* Ia-3 Dy2O3(110) on Ama2 Sr2SnS4(100): r2SCAN+rVV10 with HSE06 band edges (remark: 4f levels left out) VBM of Dy2O3 relative to Sr2SnS4 -0.17 eV, CBM of Dy2O3 relative to Sr2SnS4 1.74 eV
* monoclinic BiInSeS2 (P2_1/m, no. 11): r2SCAN+rVV10 bulk modulus B 36 GPa
* tetragonal FeRhSi2 (P4/mmm, no. 123): PBEsol stiffness matrix element C12 168.7 GPa, stiffness matrix element C13 227.8 GPa, stiffness matrix element C33 276.0 GPa, stiffness matrix element C44 72.60 GPa, highest spin moment of any atom 0.714 μB, Poisson's ratio ν_H in the Hill approximation 0.412
* AuInS (P21/c), at 600 K: r2SCAN median speed of the phonons responsible for heat conduction along the hardest heat-flow direction 0.95 km s⁻¹, median phonon scattering time for heat-carrying modes in the direction of poorest heat conduction 43 ps
* tetragonal LaIrPdSb2 (P4/nmm, no. 129): r2SCAN volume per atom 22.4 Å³ per atom
* rhombohedral Rb3Ho3ThTe8 (R-3m, no. 166): r2SCAN+rVV10 (remark: 4f levels left out) calculated bandgap 1.59 eV
* triclinic Ca(BC4N4)2·3H2O (P-1, no. 2): r2SCAN+rVV10 mean Bader basin volume V_Bader of Ca 11.8 Å3, mean Bader basin volume V_Bader of B 2.0 Å3, mean Bader basin volume V_Bader of C 12.3 Å3, mean Bader basin volume V_Bader of O 18.1 Å3, mean Bader basin volume V_Bader of N 21.7 Å3, mean Bader basin volume V_Bader of H 2.1 Å3
* Li2MgSi (P-43m), Zn on Li's site, site 1a at 0 0 0: HSE06 (+/0) charge transition level above the VBM 0.48 eV, (+/0) charge transition level below the CBM 0.02 eV
* monoclinic TiRhSn (Cm, no. 8), at a temperature of 300 K: r2SCAN ω at 50% κ_ph accumulation 59 cm⁻¹, ω at 90% κ_ph accumulation 127 cm⁻¹
* orthorhombic RbSb (P2_12_12_1, no. 19): r2SCAN+D4 ΔE_f -0.54 eV per atom; vs observed: formation enthalpy -100 kJ/mol (298.15 K, National Bureau of Standards selected value)
* Sc3RuLi2 (P4/mmm): PBEsol volume per atom 19.6 Å³ per atom
* Rb2Co3AcF12 (R-3): r2SCAN+U calculated bandgap 0.00 eV
* tetragonal Ca2MnPt4Ga3 (P-4m2, no. 115): r2SCAN ΔE_f -0.92 eV per atom
* monoclinic C6H2N14O4 (P2_1/c, no. 14): r2SCAN+rVV10 splitting of the top two valence bands 0.00 eV
* tetragonal Ge2TeSe (P4/mmm, no. 123), under uniaxial strain of +1% in the [110] direction: rev-vdW-DF2 ΔE vs. the undeformed cell 1.145 meV/atom, σ (uniaxial, tension positive) 1.542 GPa
* (10-12)-oriented trigonal Ba3TeS2 surface (P-3m1, no. 164), outermost layer Ba3TeS2, subsurface Ba3TeS2, from the bulk band edges: r2SCAN+rVV10 surface ionization potential (IP) 4.18 eV